DFT results

r2SCAN+rVV10 run on a-Ga₂₁Se₇₉ (remark: a learned potential made the glass) finished: mass per unit volume = 4.47 g/cm^3
r2SCAN+U run on MnLa₂SrO₆ [P2₁] finished: theoretical density = 5.85 g/cm^3
r2SCAN+rVV10 run on Pb5Bi2S8 [P-3m1] finished: theoretical density = 7.24 g/cm^3, E_compound − E_competing phases = 16 meV per atom, cohesion energy = 3.58 eV per atom
r2SCAN+rVV10 run on ZnCd₂MgSe₄ [I4̄] finished: theoretical density = 5.00 g/cm^3, E_compound − E_competing phases = 12 meV per atom, cohesion energy = 3.05 eV per atom
r²SCAN run on Lu₅Ge₃C [P6₃/mcm] finished: theoretical density = 9.95 g/cm^3
r2SCAN+U run on TaMn₇Ba₂₄O₄₀ [I4̄m2] finished: theoretical density = 5.94 g/cm^3, E_compound − E_competing phases = 65 meV per atom, electronic DOS g(E_F) = 0.16 per eV per atom
r²SCAN run on InDy₆S₄ [C2/m] finished: theoretical density = 7.70 g/cm^3, E_compound − E_competing phases = 102 meV per atom, electronic DOS g(E_F) = 0.35 per eV per atom
PBEsol run on NiMg [P4/mmm] finished: theoretical density = 5.055 g/cm^3, mean NN distance = 2.607 Å, lattice parameter a = 3.051 Å, unit-cell parameter c = 2.930 Å, avg. NN distance at the Mg site (12 neighbors) = 2.735 Å [experiment: a = 2.997, c = 3.166 Å]
SCAN run on Ti₅K₂O₁₀ [Cmcm] finished: theoretical density = 3.25 g/cm^3, electronic DOS g(E_F) = 0.18 per eV per atom
r2SCAN+rVV10 run on a-Si₀.₇₃Al₀.₂₇O₀.₅₂₅N₀.₈₉₃ (remark: a learned potential made the glass) finished: mass per unit volume = 2.98 g/cm^3
r²SCAN run on Co₇₇B₁₃Ti₁₀ metallic glass (remark: a learned potential made the glass) finished: density (d) = 8.017 g/cm^3, average atomic coordination = 12.31, mean bond length = 2.479 Å, formation energy = -0.016 eV per atom
r2SCAN+rVV10 run on amorphous Ca31Al28Si22Ge19 oxide (remark: a learned potential made the glass) finished: density (d) = 3.127 g/cm^3, elastic modulus (E) = 74.160 GPa, mean coordination of the cations = 4.738, mean bond length = 1.992 Å, formation energy = -2.914 eV per atom
optB86b-vdW run on BiInAuAs [P3̄m1] finished: theoretical density = 7.25 g/cm^3, E_compound − E_competing phases = 347 meV per atom, electronic DOS g(E_F) = 0.25 per eV per atom
r2SCAN+U run on WMnYNaO₆ [P2₁] finished: theoretical density = 6.24 g/cm^3, E_compound − E_competing phases = -14 meV per atom
r2SCAN+rVV10 run on Mo₂Se₅ [P1] finished: theoretical density = 6.30 g/cm^3, E_compound − E_competing phases = 13 meV per atom, cohesion energy = 4.28 eV per atom
PBEsol run on Pb₂TiHf₃ [Fmm2] finished: theoretical density = 12.63 g/cm^3, mean NN distance = 2.821 Å, lattice parameter a = 5.715 Å, b = 9.389 Å, unit-cell parameter c = 9.782 Å, avg. NN distance at the Pb site (10 neighbors) = 2.943 Å
r2SCAN+rVV10 run on CaNdTe2 [P4/mmm] finished: theoretical density = 5.76 g/cm^3, E_compound − E_competing phases = 24 meV per atom, electronic DOS g(E_F) = 0.33 per eV per atom
r²SCAN run on TaMgLaSrO₆ [P2₁] finished: theoretical density = 6.91 g/cm^3, E_compound − E_competing phases = -16 meV per atom, cohesion energy = 6.64 eV per atom
r²SCAN run on CuMn₄Hf₅ [P4/mmm] finished: theoretical density = 11.68 g/cm^3, mean NN distance = 2.762 Å, lattice parameter a = 3.165 Å, unit-cell parameter c = 16.69 Å, average first-shell bond length around the Hf site = 2.931 Å
r²SCAN run on Mo₃RbS₃ [P6₃/m] finished: theoretical density = 4.91 g/cm^3, E_compound − E_competing phases = -44 meV per atom, cohesion energy = 4.74 eV per atom
r2SCAN+U run on OsCrO₄ [I4₁md] finished: theoretical density = 8.13 g/cm^3, E_compound − E_competing phases = 7 meV per atom, electronic DOS g(E_F) = 0.22 per eV per atom
r2SCAN+U+rVV10 run on VAlTe₂O₈ [P2₁/c] finished: theoretical density = 5.04 g/cm^3, E_compound − E_competing phases = 22 meV per atom
a learned potential run on a-Ge₂₇Sb₁₃Se₃₁.₈S₂₈.₂ finished: mass per unit volume = 3.997 g/cm^3, number density of atoms = 34.585 atoms/nm³, average coordination number Z = 2.704
r²SCAN run on TlSb2O6 [P42/mnm] finished: theoretical density = 7.63 g/cm^3, E_compound − E_competing phases = 124 meV per atom, cohesion energy = 3.95 eV per atom, electronic DOS g(E_F) = 0.11 per eV per atom
r2SCAN+rVV10 run on sulvanite-type TaCu₃Se₄ finished: theoretical density = 6.46 g/cm^3, E_compound − E_competing phases = -70 meV per atom, cohesion energy = 4.49 eV per atom
r²SCAN run on ZnMgSiO₄ [Imma] finished: theoretical density = 4.42 g/cm^3, E_compound − E_competing phases = 53 meV per atom, cohesion energy = 5.36 eV per atom
r2SCAN+U run on TiInO₃ [Pbca] finished: theoretical density = 5.22 g/cm^3, E_compound − E_competing phases = 35 meV per atom
r²SCAN run on TiO [P6̄2m] finished: theoretical density = 5.14 g/cm^3, E_compound − E_competing phases = -73 meV per atom, electronic DOS g(E_F) = 0.09 per eV per atom [experiment: TiO (cubic, Fm-3m): density 4.95 g/cm³ (298 K)]
r2SCAN+rVV10 run on amorphous Si50Se50 (remark: a learned potential made the glass) finished: mass per unit volume = 3.23 g/cm^3
r²SCAN run on BiAu₅Ag₄ [P4/mmm] (remark: elastically unstable) finished: theoretical density = 14.4 g/cm^3
r2SCAN+U run on K2Fe2O(BO3)2 [P321] finished: theoretical density = 2.82 g/cm^3, E_compound − E_competing phases = 18 meV per atom
r2SCAN+U+rVV10 run on TiPb₃O₄ [R3m] finished: theoretical density = 8.61 g/cm^3, E_compound − E_competing phases = 177 meV per atom, electronic DOS g(E_F) = 0.10 per eV per atom